Simulation summary

compound	symmetry	system	experiment	method	remark	result
rhombohedral Al4 B6 O15(11-20) surface	R3	O-terminated, with Al beneath, from the bulk band edges	-	HSE06	-	E_vac − E_VBM 9.09 eV
orthorhombic zirconium manganese silicide (ZrMnSi2)	Immm	-	-	r2SCAN	-	logarithmic derivative of the magnetic moment with respect to volume 2.37; bulk modulus (K) 131 GPa
Ta3V2Ge3	P63/mcm	-	-	r2SCAN	-	Bader volume averaged over Ta sites 15.9 Å^3; Bader volume averaged over V sites 10.6 Å^3; Bader volume averaged over Ge sites 17.8 Å^3
orthorhombic BaTiS3 (barium titanium trisulfide)	Cmc21	-	-	r²SCANh	-	enthalpy of formation -1.99 eV per atom
Sr5P4	Cmce	-	-	r²SCAN+rVV10 shifted to the HSE06 gap	-	theoretical absorption onset energy minus bandgap 0.47 eV; lowest photon energy with direct absorption coefficient α_dir ≥ 10 μm⁻¹ 2.81 eV; direct-transition absorption coefficient α(589 nm) 2.7 per μm; theoretical maximum power conversion efficiency of a 0.5 μm thick solar cell from direct absorption 17.3 %
La2OS2	Cmc21	at 300 K	-	r2SCAN	-	phonon frequency below which 50% of the heat is carried 47 cm^-1; phonon frequency below which 90% of the heat is carried 150 cm^-1
MgZrPdAg	F-43m	(110) surface, 13.9 Å film	-	PBEsol	-	D(E) averaged from about 0.2 eV below to about 0.2 eV above EF 0.652 states/eV per atom
hcp holmium	-	-	C33 = 77.6 GPa (hcp, single crystal, 300 K), C44 = 25.92 GPa (α, hcp, single crystal, 300 K, adiabatic)	PBEsol	-	elastic tensor component C33 91.3 GPa; elastic tensor component C44 27.5 GPa; elastic tensor component C66 27.8 GPa
amorphous AlO (atomic ratio Al:O = 40:60)	-	substitutional Cd impurity at the Al site	-	HSE06	this method missed its lab check; a learned potential made the glass	standard deviation of the vertical 0 → -1 trap level above the valence band edge, taken over sites 0.38 eV
orthorhombic strontium platinum oxide (SrPtO3)	Cmcm	-	-	r²SCAN+SOC	The undoped crystal's own electrons and holes change the coefficient by 10 μV/K or more up to 10¹⁸ per cm³ at 900 K, and the second set's often at heavier doping and lower temperature too. Those values hang on the gap, and on giving electrons and holes the same relaxation time. r2SCAN usually makes a gap too narrow. HSE06 gives these bands a gap of 2.86 eV	thermopower S (undoped, T = 900 K) -186 μV/K
α-PbO2-type germanium(IV) oxide	-	+1.8% shear strain between [001] and [010]	unstrained GeO2 (rutile, P42/mnm): highest zone-centre phonon = 870 cm⁻¹ (single crystal, B2g, Raman)	PET-OMAD-S (machine-learned potential)	without LO-TO splitting	top zone-centre optical mode 779 cm^-1
monoclinic strontium bismuth oxide (Sr2Bi2O5)	P21/m	substitutional Mg impurity at the Bi site (site 1 of 2), 1 in 8	-	DD-RSH-CAM	-	theoretical E_gap (HOMO-LUMO) 2.183 eV; net spin magnetization integrated over the cell 1 Bohr magnetons; maximum site-projected spin moment 0.509 Bohr magnetons
cubic AgCl (100) with a tetragonal TiAl (110) overlayer	-	-	-	r²SCAN+rVV10	-	shortest interatomic distance across the interface 2.44 Å; interface dipole potential step ΔV 0.50 eV
tetragonal silver tantalum vanadium sulfide (Ag6TaVS8)	P-4m2	-	-	r²SCAN+rVV10 shifted to the HSE06 gap	-	n∞ 2.34; ε_inf 5.49; n(589 nm) 2.66; static electronic birefringence 0.000; birefringence (λ = 589 nm) 0.002; lowest photon energy with direct absorption coefficient α_dir ≥ 1 μm⁻¹ 2.12 eV
SrLaIrO6	P-31c	-	-	r2SCAN	-	DOS at EF with SOC 0.55 per eV per atom
tetragonal MgTi2Ni2 intermetallic	P4/mbm	-	-	r2SCAN	-	reflection dip wavelength λ_dip 410 nm; reflectivity at the bottom of the spectral dip 48 %
L12 TaRh3	-	-1.2% uniaxial strain along [110]	unstrained TaRh3 (Pm-3m): volume = 14.38 Å³/atom (diffraction)	r²SCAN+SOC	-	mean atomic volume 14.3 Å³ per atom
tetragonal calcium yttrium copper oxide (Ca5Y3Cu8O16)	P4/mmm	-	-	r2SCAN	-	minimum ħω_p over polarizations 0.66 eV; plasma frequency anisotropy ωp,mid/ωp,max along the principal axes 1; planar-surface αs 57 %; visible light transmission (VLT) at 10 nm film thickness 84 %; plasmonic quality factor −ε1/ε2 at 633 nm 0.00; reflectance at 633 nm 13 %
γ′-Ni3Al	Pm-3m	-	-	r2SCAN	-	plasma energy 4.49 eV; root-mean-square Fermi velocity 4.17 ×10⁵ m/s; ρ0 × λ 11.6 ×10⁻¹⁶ Ω m²; degree of spin polarization of the current 4 %
ZnGa6Sn	P-1	-	-	r2SCAN	-	Sn 5s electron count per atom (filled states) 1.4; occupied Sn 5s band centre relative to EF -6.66 eV; Sn 5p electron count per atom (filled states) 2.3; occupied Sn 5p band centre relative to EF -3.52 eV
trigonal CaMg2Sb2 (0001) with a rhombohedral perovskite LaCuO3 (01-12) overlayer	-	-	-	r²SCAN+rVV10	-	shortest interatomic distance across the interface 1.93 Å; interface dipole potential step ΔV 3.36 eV
Zn2PdO3	P-4m2	temperature: 300	-	Boltzmann equation in r²SCAN	-	lattice thermal conductivity (κxx + κyy + κzz)/3 at 300 K in r2SCAN 25.7 W/mK; minimum principal component of κph(300 K) from the BTE at the r²SCAN level 14.33 W/mK; max-to-min anisotropy ratio of the phonon thermal conductivity at 300 K from r²SCAN BTE calculations 2.19; r2SCAN Boltzmann-equation mean phonon linewidth relative to frequency at 300 K 0.64 %; coherence fraction κC/(κP + κC) at 300 K from r2SCAN BTE calculations 1.47 %
Mg4CdS5	I-4m2	Mg on Cd's site, in the growth that favours it most	-	r²SCAN with HSE06 band edges	-	formation energy at the VBM for charge state +2 0.28 eV; formation energy at the VBM for charge state +1 -0.03 eV; formation energy at the VBM for charge state 0 0.00 eV
Pd12PtBi3	P4/mmm	-	-	r2SCAN	-	reflection dip wavelength λ_dip 720 nm; reflectivity at the bottom of the spectral dip 63 %
anosovite-type tritantalum pentanitride	-	substitutional Sn impurity at the Ta site, site 8f at 0 0.13 0.56, in equilibrium with the phases into which the crystal would decompose	-	r²SCAN with HSE06 band edges	-	midgap formation energy 3.58 eV
orthorhombic NaMgH3 (sodium magnesium hydride)	Pnma	single Mg ↔ Na site swap, charge: 0	-	r2SCAN	-	total energy change on exchanging the positions of two nearby atoms 1.08 eV
tetragonal ScMg4 intermetallic	I4/mmm	-	-	r2SCAN	-	real part of the dielectric constant at a wavelength of 633 nm -16; imaginary part of the dielectric function at 633 nm 23
rhombohedral IrPt2Ag intermetallic	R-3m	-	-	r2SCAN	-	unscreened Drude plasma energy 5.92 eV; smallest principal Drude plasma energy ħω_p 3.92 eV; plasmonic quality factor −ε1/ε2 at 633 nm 0.73; percentage of solar radiation absorbed by an opaque slab 23 %; daylight transmittance of a 10 nm film 18 %; hyperbolic window width 0.00 eV
monoclinic Ca2Ni2Ga intermetallic	C2/c	-	-	r2SCAN	metallic, and in good metals electrons carry most of the heat	bulk modulus divided by modulus of rigidity 2.14; longitudinal wave speed cL 4.79 km s⁻¹; transverse sound velocity 2.57 km s⁻¹; vm 2.87 km s⁻¹; θD 320 K; κL,min 0.77 W/mK
orthorhombic barium manganese zirconium selenide (Ba2MnZrSe5)	Cmc21	at 600 K	-	r²SCAN+rVV10	-	phonon frequency below which 50% of the heat is carried 32 cm^-1; phonon frequency below which 90% of the heat is carried 91 cm^-1
tetragonal VZnGa2 intermetallic	I-4m2	-	-	PBEsol	-	mean atomic volume 14.1 Å³ per atom
rhombohedral Sc4Ag3In intermetallic	R-3m	-	-	r2SCAN	-	Bader volume averaged over Sc sites 12.4 Å^3; Bader volume averaged over Ag sites 28.2 Å^3; Bader volume averaged over In sites 30.5 Å^3